Computed values

ULiN2 (I41/amd, tetragonal)
functional: r²SCAN
formation energy per atom: -1.43 eV per atom

ThO2 (Fm-3m, cubic), on the r2SCAN structure
functional: HSE06
calculated electronic band gap: 6.14 eV
observed: band gap 5.4 eV (fluorite (cubic), single crystal, spectroscopic ellipsometry)

cubic GaAs(100)/cubic AlAs(100) heterojunction, coincidence cell 2
functional: r²SCAN+rVV10
valence band offset (GaAs relative to AlAs): 0.55 eV
observed: the interface of AlAs with GaAs: valence band offset 0.55 eV (GaAs's edge is the higher, at Γ point)

HfTiNi2Sn2 (Pm)
functional: r²SCAN
formation energy per atom: -0.62 eV per atom

amorphous indium-germanium-antimony-selenium (6 at.% In, 23 at.% Ge, 22 at.% Sb and 49 at.% Se)
functional: r²SCAN+rVV10
remark: a learned potential made the glass
harmonic lattice specific heat CV at 500 K: 0.276 kJ/(kg K)
harmonic lattice specific heat CV at 600 K: 0.277 kJ/(kg K)

interface between ScIn3 and Ge(100)
functional: r²SCAN with HSE06 band edges
remark: this method failed its lab check
n-type Schottky barrier: 0.18 eV
p-type Schottky barrier: 0.48 eV

TiCoCuS4 (Imma, orthorhombic)
functional: r²SCAN
nearest-neighbour Cu–S distance: 2.24 Å
nearest-neighbour Co–S distance: 2.31 Å
nearest-neighbour Ti–S distance: 2.41 Å

RbPuSnI6 (P312)
functional: r²SCAN+U
cell volume per atom: 50.2 Å3/atom

ZrOsP (P-62m)
functional: r²SCAN
cell volume per atom: 15.3 Å3/atom

CrVO4 (P2/c)
functional: r²SCAN+U
effective mass of holes at 21° to the bc-plane normal: 2.2 m_e
hole effective mass mh* at 21° from [001]: 11 m_e
effective mass of holes in the b direction: 26 m_e

InRbP2O7 (P21/c, monoclinic), (001) slab, a half layer of O termination above O
functional: r²SCAN
outward shift δz of outer O atoms with respect to mid-slab: 0.06 Å

ordered InAs0.5Sb0.5 (Pmn21, orthorhombic)
functional: PBEsol
relative energy vs. Pmc21 ordering: 3.680 meV per atom

GaNi2GeO6 (R3, rhombohedral)
functional: HSE06
calculated direct band gap: 1.80 eV

Ce3PuO4Cl4 (P4mm)
functional: r²SCAN+U
energy above the convex hull: 1 meV per atom
theoretical density: 6.36 g/cm3

Ga2PtMg (Cmcm, orthorhombic)
functional: r²SCAN
Pt 5d projected DOS at the Fermi level (states/eV per Pt atom): 0.18
Ga 4s projected DOS at the Fermi level (states/eV per Ga atom): 0.062
Ga 4p projected DOS at the Fermi level (states/eV per Ga atom): 0.38

MgMnTe2 (R3m)
functional: HSE06
calculated electronic band gap: 3.01 eV

InP, Si_In–V_In center
functional: HSE06
remark: Si_In–v_In can rearrange into a lower defect; shallow levels aren't counted
minimum stable charge: -2 e

ZrPtAl2 (Pnma)
functional: r²SCAN
ρλ figure of merit along the worst transport axis: 113 ×10⁻¹⁶ Ω m²

Mo2WTe6 (C2/m, monoclinic), +2.4% biaxial strain in the (001) plane, other dimensions held
functional: r²SCAN+rVV10
remark: doubtful: the average over energy may be far from the value at the Fermi level itself, and can even change the other way
electronic DOS in a window of about ±0.2 eV centered on the Fermi energy: 0.590 states/eV per atom

infinite-layer CuBaO2
functional: r²SCAN
incompressibility: 112 GPa
observed: CuBaO2 (Im-3m): bulk modulus 114 GPa

CH7N7O4 (Pc, monoclinic), +2.4% biaxial strain in the (001) plane
functional: r²SCAN+D3(BJ)
remark: doubtful
average electron effective mass: 7.94 m_e

ScRh3Al2 (P-3m1)
functional: r²SCAN
incompressibility: 189 GPa

crystalline NbAlC2 on amorphous HfO2 with 2 O/nm² between them
functional: r²SCAN
remark: a learned potential made the glass; this method failed its lab check
effective workfunction Φ_eff: 3.603 eV

Zr3O3N2 (Cmcm, orthorhombic), Cr_Zr
functional: the study of a defect (r²SCAN, against HSE06's band edges)
energy of formation of the defect with the Fermi energy at the gap centre, in the growth limit that favours it: 2.50 eV